First-principles data

According to r2SCAN meta-GGA, Sr3NiIn3 [C2/m] has a mean Bader basin volume (Sr) of 22.6 Å³, a mean Bader basin volume (Ni) of 24.1 Å³ and a mean Bader basin volume (In) of 40.7 Å³. According to PBEsol+D3(BJ), a neutral native N interstitial (N_{i}) in InAl5N3P3 [P3m1] (pure-element reservoirs, 48-atom supercell) (remark: doubtful: it includes the strain energy of another functional's geometry) has a formation energy of -1.94 eV. At the r2SCAN+rVV10 level, Tl2NbOCl5 [I4mm] shows a field gradient Vzz (O) of -6.03 ×10²¹ V/m², a field gradient's asymmetry (O) of 0.00, a quadrupole coupling size (O) of 3.73 MHz and a highest NQR line (O) of 1.12 MHz. According to GGA-PBEsol, TaB [Cmcm] has a density of states within about 0.2 eV of the Fermi level of 0.210 states/eV per atom and a mean Fermi velocity of 6.586 10⁵ m/s. At the r2SCAN+U level, Li2MnCr3O8 [C2/m] shows a magnetisation of 0.42 T and a spin polarisation at Fermi level of 96 %. According to r2SCAN meta-GGA, Pt3Cu4 [R3m] (+2% isotropic strain within the (0001) plane) has a density of states within about 0.2 eV of the Fermi level of 0.500 states/eV per atom, an energy relative to the unstrained cell of 11.50 meV/atom and a mean in-plane stress, positive in tension of 6.496 GPa. According to r2SCAN meta-GGA, Y3ReB7 [Cmcm] has a permittivity at 633 nm (ε1) of 8.5 and a permittivity at 633 nm (ε2) of 13. According to r2SCAN meta-GGA, SrY4S5 [C2/m] has a shear modulus of 49.9 GPa, a Young's modulus of 125 GPa, a Poisson ratio of 0.25, a density of 4.53 g/cm³, a hydrostatic bulk modulus of 85.1 GPa and a universal anisotropy index of 1.4. At the r2SCAN meta-GGA level, Ti4CuGaN2 [P-6m2] shows a resistivity times mean free path along worst axis of 20.2 ×10⁻¹⁶ Ω m². At the r2SCAN+rVV10 level, Sr2Ca2Be3(SO4)F12 [P-4] shows a magnetic moment of 0.00 μB per atom. According to r2SCAN meta-GGA, PbSe2O5 (lead diselenite) [P2_1/c] has a mean Bader basin volume (Pb) of 23.1 Å³, a mean Bader basin volume (Se) of 15.0 Å³ and a mean Bader basin volume (O) of 15.1 Å³. According to r2SCAN + spin-orbit coupling, TiGeO4 [P2_1/c] has a undoped Seebeck coefficient with scattering by density of states (900 K) of 127 μV/K. At the r2SCAN meta-GGA level, Co3Ga [Pmmn] shows an interband ε2 (3 eV) of 11 and an interband ε2 (5 eV) of 6.1. At the r2SCAN meta-GGA level, Ag3GeF9 [C2/c] shows a gap slope with pressure of 13.9 meV/GPa, a calculated gap slope with log volume of -0.45 eV, a calculated least direct gap slope with log volume of -0.38 eV, a log moment slope with log volume of -0.19 and a hydrostatic bulk modulus of 32.4 GPa. According to r2SCAN meta-GGA, CuNbN2 [R-3m] has a calculated band gap of 0.46 eV. Experimentally, it has an optical gap of 1.3 eV (optical absorption onset). According to r2SCAN meta-GGA, HfPtZn11 [C2/m] has an electrons per atom (filled shells, Hf 5d) of 3.8, a band centre from the Fermi level (filled shells, Hf 5d) of -2.04 eV, an electrons per atom (filled shells, Pt 5d) of 9.3, a band centre from the Fermi level (filled shells, Pt 5d) of -3.91 eV, an electrons per atom (filled shells, Zn 3d) of 10 and a band centre from the Fermi level (filled shells, Zn 3d) of -7.78 eV.